## Ni31Si12 (P321)
AM05 results
μ_spin(Ni): 0.00 Bohr magnetons

## Heusler Ni2HfAl
r2SCAN+D3 results
μ_spin(Ni): 0.00 Bohr magnetons

## pyrite-type NiS2
RPBE results
μ_spin(Ni): 0.85 Bohr magnetons
expt.: ordered moment = 1.2 μB (for Ni, at 1.5 K, by neutron diffraction, on a powder)

## 6H-B phase of Ba3NiSb2O9
HSE06+D3 results
μ_spin(Ni): 1.69 Bohr magnetons